Simulation summary

Within PBEsol, InLaTe2 [#160] (-1% [11-20] uniaxial strain) is found to have a volume per atom of 35.7 Å3/atom.
Within r²SCAN, InTiC [#123] is found to have a volume per atom of 15.0 Å3/atom.
SrAu3Ga [P4/nmm] was studied in PBEsol, where its volume per atom equals 21.6 Å3/atom.
Within r²SCAN, Zn3Au2Ir [#65] is found to have a volume per atom of 14.9 Å3/atom.
chalcopyrite copper aluminum selenide [#122] was studied in r²SCAN, where its volume per atom equals 21.6 Å3/atom. Measurements on CuAlSe2 (I-42d) find a volume of 21.54 Å³/atom (diffraction).
Within SCAN+rVV10, potassium metaniobate [#148] is found to have a volume per atom of 14.9 Å3/atom. Experimentally, KNbO3 (P4mm) has a volume of 12.98 Å³/atom (diffraction).
silicon ditelluride [#14] was studied in rVV10, where its volume per atom equals 33.8 Å3/atom.
Ga2Ba3O6 [#139] was studied in MACE-MPA-0 (machine-learned potential), where its volume per atom equals 16.1 Å3/atom.
Within r²SCAN, WRh2MnO8 [#65] (-1.2% isotropic strain within the (100) plane) is found to have a volume per atom of 10.3 Å3/atom.
InLaOSe2 [#129] was studied in HSE06, where its volume per atom equals 22.9 Å3/atom.
PuU2Rb3Te6 [#12] was studied in r2SCAN+rVV10, where its volume per atom equals 38.8 Å3/atom.
Within r²SCAN, TlVH [#25] is found to have a volume per atom of 15.3 Å3/atom.
Am3Cr4LaO12 [#6] was studied in r2SCAN+U, where its volume per atom equals 11.5 Å3/atom.
Within r2SCAN+rVV10, La3FeGe [P4mm] is found to have a volume per atom of 26.9 Å3/atom.
Within r2SCAN+rVV10, NaGeCl3 [#14] is found to have a volume per atom of 27.3 Å3/atom.
Within r2SCAN+rVV10, AuRbBr2Cl [#139] is found to have a volume per atom of 30.9 Å3/atom.